DFT results

r²SCAN gives ZrGeO4 (zirconium germanate) (I41/amd) an electron Frohlich coupling of 2.01, an electron polaron binding of 154 meV, an electron polaron mass of 1.0 m_e, a hole Frohlich coupling of 4.17, a hole polaron binding of 330 meV and a mean longitudinal polar phonon of 75 meV. r²SCAN predicts that AgInSn (P1) has a volume of 24.1 Å³/atom. r²SCAN predicts that Pt8Ga (I4/mmm) has a volume of 15.1 Å³/atom. r²SCAN gives Ti6NiSb2 (P-62m) a calculated band gap of 0.00 eV. r²SCAN predicts that a substitutionally disordered alloy of TiMgRh (I4/mmm) has a mixing energy of 94.3 meV/atom, an interaction parameter of 0.566 eV per shared site, a density of 5.98 g/cm³ and a volume above Vegard's law of 1.2 %. r2SCAN with HSE06 band edges gives interstitial O in normal spinel Mg2TiO4 (Fd-3m) an emission width at 300 K (electron capture at charge -1) of 0.75 eV. r²SCAN gives Nb2Ni9Ga (P4/mmm) a states at the Fermi level per eV per atom of its element (Nb 4d) of 1.27, a states at the Fermi level per eV per atom of its element (Ni 3d) of 0.44, a states at the Fermi level per eV per atom of its element (Ga 4s) of 0.011 and a states at the Fermi level per eV per atom of its element (Ga 4p) of 0.59. r²SCAN predicts that Ba2MgCuZn2 (Ibam) has a quadrupole coupling size (Mg) of 7.26 MHz, a highest NQR line (Mg) of 2.14 MHz, a field gradient Vzz (Cu) of 3.48 ×10²¹ V/m², a field gradient's asymmetry (Cu) of 0.56, a quadrupole coupling size (Cu) of 18.5 MHz and a highest NQR line (Cu) of 9.71 MHz. r²SCAN predicts that CuPdSe2 (P-1) has an absorption of a small sphere in water (400 to 700 nm) of 19 μm²/μm³ and an absorption of a small sphere in water (700 to 1350 nm) of 6.5 μm²/μm³. r²SCAN predicts that Li3TbSc2Se6 (C2/m) has an electron density of states mass of 1.3 m_e, an effective density of conduction states at 300 K of 3.8e+19 per cm³, a distance to the next conduction band of 0.30 eV, a hole mass of 0.78 m_e, a hole density of states mass of 2.3 m_e and an effective density of valence states at 300 K of 8.6e+19 per cm³. r2SCAN+SOC predicts that Ruddlesden–Popper Ba3Hf2S7 (I4/mmm) (remark: The undoped crystal's own electrons and holes change the coefficient by 10 μV/K or more up to 10¹⁸ per cm³ at 900 K, and the second set's often at heavier doping and lower temperature too. Those values hang on the gap, and on giving electrons and holes the same relaxation time. r2SCAN usually makes a gap too narrow. HSE06 gives these bands a gap of 1.49 eV) has a undoped Seebeck coefficient (600 K) of -673 μV/K and a undoped Seebeck coefficient (900 K) of -474 μV/K. Experimentally, HgS (F-43m) has a density of 7730 kg/m³ (β, 298 K). Experimentally, HgS (F-43m) has an optical gap of 0.54 eV (film, absorption edge from transmission and reflection). HSE06+D3 gives metacinnabar (mercury sulfide) a calculated least direct gap of 0.43 eV, a calculated band gap with spin-orbit coupling of 0.38 eV, a density of 7.75 g/cm³ and an energy above competing phases of 9 meV/atom.